Computed values

| compound | space group | case | theory | remark | result | measured |
|---|---|---|---|---|---|---|
| Nb₂Co₂Pd | P4/mbm | - | r2SCAN | - | mean Bader charge (Nb) 1.19 e; mean Bader charge (Co) -0.82 e; mean Bader charge (Pd) -0.73 e | - |
| K2PdSe2 | Immm | holes | r2SCAN + spin-orbit coupling | The undoped crystal's own electrons and holes change the coefficient by 10 μV/K or more up to 10¹⁹ per cm³ at 900 K, and the second set's often at heavier doping and lower temperature too. Those values, of which some even have their sign reversed, hang on the gap, and on giving electrons and holes the same relaxation time. r2SCAN usually makes a gap too narrow. HSE06 gives these bands a gap of 1.62 eV | highest power factor over relaxation time (300 K) 33 ×10¹⁰ W/(m K² s); highest power factor over relaxation time (600 K) 56 ×10¹⁰ W/(m K² s); highest power factor over relaxation time (900 K) 69 ×10¹⁰ W/(m K² s) | - |
| LaNiPO | P4/nmm | - | r2SCAN | - | bulk modulus 103 GPa | - |
| BaGdO2 | R-3m | - | r2SCAN | - | nearest neighbours (Gd–O) 2.38 Å; nearest neighbours (Ba–O) 2.84 Å | - |
| YAu₄Al₂ | Pnma | - | r2SCAN | - | plasma frequency 3.93 eV; rms Fermi velocity 5.24 ×10⁵ m/s; resistivity times mean free path 18.0 ×10⁻¹⁶ Ω m²; lowest plasma frequency 2.74 eV; highest plasma frequency 4.93 eV; resistivity times mean free path along best axis 12.2 ×10⁻¹⁶ Ω m² | - |
| Cu7Mn11O24 | P1 | - | r2SCAN+U | - | nearest neighbours (Mn–O) 1.89 Å; nearest neighbours (Cu–O) 1.94 Å | - |
| Sn₂HfSiO₈ | Cmmm | on the lattice of Sn2GeSiO8 | r2SCAN+rVV10 | - | calculated smallest direct gap 3.845 eV | - |
| CdZn3O4 | Pmn21 | (100) surface, ending in O over 2 Zn, from the bulk band edges | HSE06 | - | surface electron affinity 5.23 eV | - |
| X2 phase Y₂SiO₅ | - | Siᵢ | r2SCAN with HSE06 band edges | - | zero phonon line (hole capture at charge -2) 5.02 eV; emission width at 300 K (hole capture at charge -2) 0.67 eV | - |
| orthorhombic AgNbO₃ | Pbcm | - | r2SCAN | - | calculated band gap 2.09 eV | optical gap = 2.8 eV (roughly, at an unstated temperature, by optical absorption, on a polycrystal) |
| Zr₅Te₄ (100) (I4/m)/Ni₃B (011) (Pnma) | - | - | r2SCAN+rVV10 | - | work of separation 2.61 J/m²; shortest distance across 2.39 Å; contact potential -1.37 eV | - |
| Ga₃Al₅N₇As | R3m | - | MACE-MPA-0 (machine-learned potential) | - | lowest optical phonon at the zone centre (negative if imaginary) 49.85 cm⁻¹ | - |